Computed values

crystal, space group, case, theory, result, experiment
CaPd3PtB, P6/mmm, -, r2SCAN meta-GGA, states at the Fermi level 0.30 per eV per atom, -
BaCu2O3, Cmmm, -, r2SCAN meta-GGA, rms displacement along one axis at 298 K (Ba) 0.086 Å; rms displacement along one axis at 298 K (Cu) 0.081 Å; rms displacement along one axis at 298 K (O) 0.098 Å, -
Sb6O13, Cm, -, HSE06 hybrid DFT, calculated band gap 2.9 eV, -
Ca1 Ge1 In1, No. 156, in the BaInGe lattice, BEEF-vdW, calculated band gap 0.0 eV, -
orthorhombic barium vanadium sulfide, No. 36, -, r2SCAN meta-GGA, volume 23 Å³ per atom, volume 21.73 Å³/atom (diffraction)
In2 Mg2 S5, No. 164, -, rev-vdW-DF2, net moment 0.0 μB per atom, -
calcium iodide (CaI₂), No. 60, -, r2SCAN meta-GGA, density 3.91 g/cm³; energy above competing phases 36 meV/atom; cohesive energy 3.36 eV/atom, "CaI2 (P-3m1): density 3.956 g/cm³, cohesive energy 3.18 eV per atom (heats of formation)"
Al4 Ca1 Pt2, No. 62, -, r2SCAN meta-GGA, states at the Fermi level per eV per atom of its element (Ca 3d) 0.38; states at the Fermi level per eV per atom of its element (Pt 5d) 0.17; states at the Fermi level per eV per atom of its element (Al 3p) 0.34, -